Computed values

| formula | space group | method | result | experimental value |
|---|---|---|---|---|
| InLuCa2Se4 | No. 65 | r²SCAN | shear modulus G 28 GPa; Young's modulus of elasticity 71 GPa | - |
| AlW2ScB4 | No. 194 | r²SCAN | shear modulus G 164 GPa; Young's modulus of elasticity 398 GPa | - |
| FeKP | No. 129 | r2SCAN+rVV10 | shear modulus G 9 GPa; Young's modulus of elasticity 22 GPa | - |
| stannite ZnCu2GeS4 | - | r2SCAN+rVV10 | shear modulus G 37 GPa; Young's modulus of elasticity 96 GPa | - |
| Ga2Au2YLa | No. 164 | r²SCAN | shear modulus G 45.7 GPa; Young's modulus of elasticity 117 GPa; Poisson ratio 0.28; mass per unit volume 9.45 g cm⁻³; bulk modulus of elasticity 86.9 GPa; universal anisotropy index A^U 0.41 | - |
| Pb2SiO4 | No. 2 | r²SCAN | shear modulus G 18.8 GPa; Young's modulus of elasticity 49.9 GPa; Poisson ratio 0.33; mass per unit volume 7.44 g cm⁻³; bulk modulus of elasticity 45.6 GPa; universal anisotropy index A^U 7.8 | Pb2SiO4 (P2/m): density 7.6 g/cm³ |
| Fe7Si | No. 139 | r²SCAN | shear modulus G 73.5 GPa; Young's modulus of elasticity 193 GPa; Poisson ratio 0.31; mass per unit volume 7.55 g cm⁻³; bulk modulus of elasticity 173 GPa; universal anisotropy index A^U 1.9 | Fe7Si (phase not stated): density 7.49 g/cm³ (initial density of shock-wave samples) |
| RuLa2B10 | No. 55 | r²SCAN | shear modulus G 146 GPa; Young's modulus of elasticity 347 GPa; Poisson ratio 0.19; mass per unit volume 5.70 g cm⁻³; bulk modulus of elasticity 186 GPa; universal anisotropy index A^U 0.35 | - |
| TcUC2 | No. 62 | r²SCAN | shear modulus G 135 GPa; Young's modulus of elasticity 346 GPa; Poisson ratio 0.28; mass per unit volume 12.1 g cm⁻³; bulk modulus of elasticity 255 GPa; universal anisotropy index A^U 0.08 | - |
| WVSe2S2 | No. 187 | r2SCAN+rVV10 | shear modulus G 32.6 GPa; Young's modulus of elasticity 80.8 GPa; Poisson ratio 0.24; mass per unit volume 6.58 g cm⁻³; bulk modulus of elasticity 38.2 GPa; universal anisotropy index A^U 5.5 | - |
| zinc-blende BeS | - | r²SCAN | shear modulus G 70.0 GPa; Young's modulus of elasticity 169 GPa; Poisson ratio 0.21; mass per unit volume 2.36 g cm⁻³; bulk modulus of elasticity 97.4 GPa; universal anisotropy index A^U 0.37 | density 2.36 g/cm³ (cubic, 298 K), bulk modulus 105 GPa |
| rhombohedral MoS2 | - | r2SCAN+rVV10 | shear modulus G 39.4 GPa; Young's modulus of elasticity 96.3 GPa; Poisson ratio 0.22; mass per unit volume 4.91 g cm⁻³; bulk modulus of elasticity 38.7 GPa; universal anisotropy index A^U 5.6 | density 5.0098 g/cm³ (3R, single crystal), bulk modulus 49 GPa (3-layer polytype, powder, 300 K, synchrotron X-ray diffraction); MoS2 (phase not stated): Young's modulus 270 GPa (2D material) |
| Sm2O2Se | No. 164 | r²SCAN | shear modulus G 62 GPa; Young's modulus of elasticity 157 GPa | - |
| BiCaS2F | No. 129 | r2SCAN+rVV10 | shear modulus G 28.9 GPa; Young's modulus of elasticity 75.1 GPa; Poisson ratio 0.30; mass per unit volume 5.20 g cm⁻³; bulk modulus of elasticity 60.9 GPa; universal anisotropy index A^U 2.0 | - |
| Co3OF5 | P-1 | r2SCAN+U | shear modulus G 43.2 GPa; Young's modulus of elasticity 116 GPa; Poisson ratio 0.34; mass per unit volume 4.72 g cm⁻³; bulk modulus of elasticity 123 GPa; universal anisotropy index A^U 2.4 | - |
| YMnZn11 | C2/m | r²SCAN | shear modulus G 57.9 GPa; Young's modulus of elasticity 144 GPa; Poisson ratio 0.24; mass per unit volume 7.23 g cm⁻³; bulk modulus of elasticity 92.1 GPa; universal anisotropy index A^U 0.28 | - |
| SrMg2Pt2 | I4/mmm | r²SCAN | shear modulus G 31.0 GPa; Young's modulus of elasticity 81.9 GPa; Poisson ratio 0.32; mass per unit volume 8.10 g cm⁻³; bulk modulus of elasticity 75.4 GPa; universal anisotropy index A^U 0.11 | - |
| In7Sr2 | No. 164 | r²SCAN | shear modulus G 13.8 GPa; Young's modulus of elasticity 37.1 GPa; Poisson ratio 0.35; mass per unit volume 6.37 g cm⁻³; bulk modulus of elasticity 41.2 GPa; universal anisotropy index A^U 0.88 | - |
| Y2NiGaGe5 | Amm2 | r²SCAN | shear modulus G 55.6 GPa; Young's modulus of elasticity 138 GPa; Poisson ratio 0.24; mass per unit volume 6.43 g cm⁻³; bulk modulus of elasticity 88.5 GPa; universal anisotropy index A^U 0.12 | - |
| TiFe3Bi3SrO12 | No. 146 | r2SCAN+U | shear modulus G 52.6 GPa; Young's modulus of elasticity 137 GPa; Poisson ratio 0.30; mass per unit volume 7.49 g cm⁻³; bulk modulus of elasticity 112 GPa; universal anisotropy index A^U 1.5 | - |
| MgCaGe | No. 129 | r²SCAN | shear modulus G 39.1 GPa; Young's modulus of elasticity 93.1 GPa; Poisson ratio 0.19; mass per unit volume 3.22 g cm⁻³; bulk modulus of elasticity 50.1 GPa; universal anisotropy index A^U 0.16 | - |
| ordered FeGa0.2Al0.8 | No. 123 | r²SCAN | shear modulus G 80 GPa; Young's modulus of elasticity 203 GPa | - |
| ordered AgIn0.5Ga0.5O2 | No. 166 | r²SCAN | shear modulus G 35 GPa; Young's modulus of elasticity 98 GPa | - |
| Al6NiCa | No. 123 | r²SCAN | shear modulus G 48.6 GPa; Young's modulus of elasticity 122 GPa; Poisson ratio 0.25; mass per unit volume 2.96 g cm⁻³; bulk modulus of elasticity 81.8 GPa; universal anisotropy index A^U 0.23 | - |
| LaO | No. 217 | r2SCAN+rVV10 | shear modulus G 24.4 GPa; Young's modulus of elasticity 66.3 GPa; Poisson ratio 0.36; mass per unit volume 4.98 g cm⁻³; bulk modulus of elasticity 77.5 GPa; universal anisotropy index A^U 1.3 | - |
| ScY2Rb3S6 | No. 12 | r2SCAN+rVV10 | shear modulus G 31.3 GPa; Young's modulus of elasticity 77.7 GPa; Poisson ratio 0.24; mass per unit volume 3.58 g cm⁻³; bulk modulus of elasticity 50.3 GPa; universal anisotropy index A^U 0.57 | - |
| Hf2Mg3 | No. 166 | r²SCAN | shear modulus G 26.6 GPa; Young's modulus of elasticity 69.7 GPa; Poisson ratio 0.31; mass per unit volume 6.30 g cm⁻³; bulk modulus of elasticity 61.2 GPa; universal anisotropy index A^U 8.5 | - |
| Zn2AuPd | No. 225 | r²SCAN | shear modulus G 25.0 GPa; Young's modulus of elasticity 70.9 GPa; Poisson ratio 0.42; mass per unit volume 12.2 g cm⁻³; bulk modulus of elasticity 149 GPa; universal anisotropy index A^U 25 | - |
| double perovskite NdSr2SbO6 | - | r²SCAN | shear modulus G 67.2 GPa; Young's modulus of elasticity 173 GPa; Poisson ratio 0.29; mass per unit volume 6.03 g cm⁻³; bulk modulus of elasticity 136 GPa; universal anisotropy index A^U 0.31 | NdSr2SbO6 (tetragonal): density 6.13 g/cm³ |
| Sc4Lu2SiS5 | No. 12 | r²SCAN | shear modulus G 62 GPa; Young's modulus of elasticity 153 GPa | - |
| Cd23Th6 | No. 225 | r²SCAN | shear modulus G 33.0 GPa; Young's modulus of elasticity 85.8 GPa; Poisson ratio 0.30; mass per unit volume 9.59 g cm⁻³; bulk modulus of elasticity 72.2 GPa; universal anisotropy index A^U 0.23 | - |
| MoFeSr4O8 | No. 12 | r2SCAN+U | shear modulus G 69.3 GPa; Young's modulus of elasticity 177 GPa; Poisson ratio 0.28; mass per unit volume 5.37 g cm⁻³; bulk modulus of elasticity 133 GPa; universal anisotropy index A^U 0.08 | - |